DFT results

## tetragonal Cs2Tl3I7 (space group P4/mmm, tetragonal)
r2SCAN+rVV10 results
density: 5.21 g/cm³
energy above competing phases: 40 meV/atom
cohesive energy: 2.51 eV/atom

## rhombohedral MgSeO (space group R3, rhombohedral)
PBE results
lattice constant a: 8.003 Å
lattice constant c: 9.909 Å

## 2H-WTe2, isolated sheet, 1 layer
LDA results
cleavage energy: 0.37 J/m²

## triclinic TlBiGe2Se6 (space group P1, triclinic)
r2SCAN+rVV10 results
density: 5.96 g/cm³
energy above competing phases: 37 meV/atom
cohesive energy: 3.27 eV/atom

## cubic Ba2ThZrO6 (space group Fm-3m, cubic)
HSE06 results
computed least direct gap: 5.37 eV
density: 6.89 g/cm³
energy above competing phases: 64 meV/atom

## CsCl-type LiPd(210) surface
r2SCAN+rVV10 results
surface energy: 1.40 J/m²

## cubic Au2Bi (space group Fd-3m, cubic)
TPSS results
computed band gap: 0.00 eV
expt.: band gap = 0 eV (a metal, no gap)

## K2InBr3 (space group I4/mmm)
the Bethe-Salpeter equation (on r2SCAN's bands) results
total oscillator strength of the first bright exciton: 1.35 per nm³
height of the lowest singlet exciton above the lowest triplet: 211.6 meV
best-polarised oscillator strength of the first bright exciton: 2.0 per nm³
binding energy of the lowest singlet exciton by the Bethe-Salpeter equation: 0.447 eV
height of the first bright exciton above the lowest singlet: 0.000 meV
separation of the lowest singlet from the first that isn't dark: 0.000 meV

## Tl3CuI4 (space group I-43m)
r2SCAN+rVV10 results
formation energy: -0.55 eV per atom

## trigonal TiSiC2 (space group P3m1, trigonal)
PBEsol results
mean electron effective mass: 0.87 electron masses

## trigonal HfZnAl2 (space group P3_121, trigonal)
r²SCAN results
density: 7.56 g/cm³
energy above competing phases: -10 meV/atom
cohesive energy: 4.18 eV/atom
states at Fermi level: 0.22 per eV per atom

## TiSnF6 (space group R-3)
r2SCAN+rVV10 results
density: 3.96 g/cm³
cohesive energy: 4.91 eV/atom

## cubic KAg3O4 (space group Pm-3n, cubic)
r²SCAN results
computed band gap: 0.00 eV

## tetragonal TiCd (space group P4/nmm, tetragonal)
PBEsol results
remark: doubtful
mean Fermi velocity: 3.740 10⁵ m/s

## trigonal MgAl3Te4I (space group P3m1, trigonal)
r2SCAN+rVV10 results
strongest Raman line above 50 cm⁻¹: 98 cm⁻¹
scattering efficiency of the strongest Raman line above 50 cm⁻¹: 2532.5 10⁻⁹ per cm and steradian
scattering efficiency of all the Raman lines above 50 cm⁻¹, longitudinal ones aside: 3960.2 10⁻⁹ per cm and steradian
share of the strongest Raman line in the spectrum's area: 64 %
highest vibration at Γ, without the longitudinal shift: 433 cm⁻¹

## KRh2As2 (space group I4/mmm)
r2SCAN with the coupling to phonons results
Sommerfeld coefficient γ in r2SCAN: 4.28 mJ/(mol K²)